Simulation summary

MnCd₃Te₄ (space group R3m, no. 160), collinear AFM, moments changing sign from one (0001) plane to the next by DFT (PBEsol) => largest local magnetic moment (spin contribution) 4.254 μ_B, total energy relative to the ferromagnetically initialized calculation -1.02 meV per Mn atom
FeMn₃B₃ (space group Cmcm, no. 63) by DFT (PBE) => largest local magnetic moment (spin contribution) 2.030 μ_B
layered CrLiO₂, under uniaxial strain of +1.6% in the [0001] direction by DFT (PBEsol) (remark: not the ground state) => largest local magnetic moment (spin contribution) 2.806 μ_B, E_strain 1.133 meV/atom, uniaxial tensile stress (negative in compression) 3.034 GPa; vs observed: unstrained CrLiO2 (R-3m): ordered moment 2.68 μB (for Cr, give or take 0.13)
VOCl, sheet, +1.2% biaxial strain in its plane by HSE06 hybrid DFT => largest local magnetic moment (spin contribution) 1.872 μ_B